composition	volume of the unit cell (experimental)
Th3Ge2 (P4/mbm, 10 atoms per cell, diffraction)	265.1 Å³, or 26.51 Å³ per atom
Fe2O3 (R-3c, hexagonal axes, 30 atoms per cell, diffraction)	301.9 Å³, or 10.06 Å³ per atom
LaAlH6 (R-3m, hexagonal axes, 24 atoms per cell, powder, diffraction refinement)	233.2 Å³, or 9.72 Å³ per atom
Yb2Zn17 (R-3m, hexagonal axes, Z = 3, diffraction)	933.8 Å³, or 16.38 Å³ per atom
Ca (fcc, Fm-3m, 4 atoms per cell)	174.5 Å³, or 43.63 Å³ per atom
NdNbO4 (I41/a, 24 atoms per cell, diffraction)	327.2 Å³, or 13.63 Å³ per atom
DyAsRuO (Pmmn, 8 atoms per cell, 12 K, diffraction)	129 Å³, or 16.12 Å³ per atom
LaAu (Cmcm, 8 atoms per cell)	211.5 Å³, or 26.43 Å³ per atom
PrPdSb2 (P4/nmm, 8 atoms per cell, diffraction)	196.7 Å³, or 24.59 Å³ per atom
Ba3TbRu2O9 (P63/mmc, Z = 2, diffraction)	425.6 Å³, or 14.19 Å³ per atom
MgNi3C (Pm-3m, Z = 1, 295 K, time-of-flight neutron powder diffraction)	55.35 Å³, or 11.07 Å³ per atom
YbInCu4 (F-43m, 24 atoms per cell, powder XRD)	366.8 Å³, or 15.28 Å³ per atom
Ba2CePtO6 (Fm-3m, 40 atoms per cell, diffraction)	594.6 Å³, or 14.86 Å³ per atom
AlFe2B2 (Cmmm, 10 atoms per cell, powder X-ray diffraction)	92.47 Å³, or 9.25 Å³ per atom
YbH16C6O11 (P-1, Z = 2, 100 K, diffraction)	607.7 Å³, or 8.94 Å³ per atom
Rh7Pb3O15 (P63/mcm, 100 atoms per cell, diffraction)	1229 Å³, or 12.29 Å³ per atom